When mobile electrons in monoclinic Ca$_2$AlSbO$_6$ in #14 is calculated with HSE06 + spin-orbit coupling, the Seebeck coefficient at 600 K (doping 1e+18 per cm³) is -491 μV/K, the Seebeck coefficient at 600 K (doping 1e+19 per cm³) is -296 μV/K and the Seebeck coefficient at 600 K (doping 1e+20 per cm³) is -123 μV/K.

We ran r²SCAN+rVV10 on rhombohedral HgGaSbTe in #160 and found that its electrons per atom (filled shells, Hg 5d) is 9.9, its band centre from the Fermi level (filled shells, Hg 5d) is -7.28 eV, its electrons per atom (filled shells, Ga 4s) is 1.2, its band centre from the Fermi level (filled shells, Ga 4s) is -7.07 eV, its electrons per atom (filled shells, Ga 4p) is 2.0 and its electrons per atom (filled shells, Sb 5s) is 1.5.

When the interface of SrZrO$_3$ with LaIn$_{0.25}$Y$_{0.75}$O$_3$, strained to LaIn$_{0.25}$Y$_{0.75}$O$_3$ (001) is calculated with a dielectric-dependent hybrid + spin-orbit coupling, the hole barrier from the first layer into the second is -0.324 eV, the theoretical first layer's gap is 5.747 eV and the theoretical second layer's gap is 6.219 eV.

When IrPtZn4Si2 in P-6m2 is calculated with r²SCAN, the wavelength (dip in reflectance) is 600 nm and the reflectance (dip in reflectance) is 43 %.

When MnP-type zirconium monotelluride is calculated with optB88-vdW, the formation energy is -1.0 eV per atom.

When monoclinic PbSi$_4$O$_9$ in #5 is calculated with r²SCAN, the volume is 11 Å³ per atom.

We ran r²SCAN on monoclinic LaNiGa in #14 and found that its absorption of a small sphere in water (400 to 700 nm) is 15 μm²/μm³ and its absorption of a small sphere in water (700 to 1350 nm) is 5.6 μm²/μm³.

When monoclinic MgMnP$_4$O$_{12}$ in #15 is calculated with r²SCAN+U, the shear modulus is 39.7 GPa, the Young's modulus is 98.8 GPa, the Poisson ratio is 0.25, the density is 2.97 g/cm³, the hydrostatic bulk modulus is 63.0 GPa and the universal anisotropy index is 0.59.

When orthorhombic Ag$_2$Nb(S$_2$)(P$_2$S$_6$) in #62 is calculated with r²SCAN+D3, the volume is 21 Å³ per atom. When Ag2Nb(S2)(P2S6) (Pnma) is measured, the volume is 20.92 Å³/atom (diffraction).

We ran r²SCAN+rVV10 with HSE06 band edges on cubic CeO$_2$(111) on rhombohedral Bi$_2$GeTe$_4$(0001) and found that its valence offset (film less substrate) is -2.18 eV.

When tetragonal calcium tungstate (geometry optimized with r2SCAN) is calculated with r²SCAN with spin-orbit coupling, the theoretical least direct gap is 4.56 eV.

When monoclinic Sc$_2$CuSi in #11 is calculated with r²SCAN, the magnetic moment is 0.2 μB per atom.